r2SCAN predicts that WRu8 (I4/mmm) has a cell volume per atom of 13.8 A^3/atom.

r2SCAN predicts that ScGa2AlN4 (Cmmm) has a cell volume per atom of 9.6 A^3/atom.

PBEsol predicts that ZnAl2GeO6 (R3) has a cell volume per atom of 9.2 A^3/atom.

r2SCAN gives TaNb14In (P4/mmm) a cell volume per atom of 18.2 A^3/atom.

SOGGA predicts that Mo3As (Pm-3n) has a cell volume per atom of 14.7 A^3/atom.

r2SCAN gives LaHfPd2 (P4/mmm) a cell volume per atom of 21.2 A^3/atom.

SCAN predicts that TaPt3 (P2_1/m) has a cell volume per atom of 15.2 A^3/atom. Experimentally, it has a volume of 15.35 Å³/atom (diffraction).

r2SCAN+rVV10 gives LuCoPO (P4/nmm) (-0.75% (001) biaxial strain) a cell volume per atom of 13.5 A^3/atom.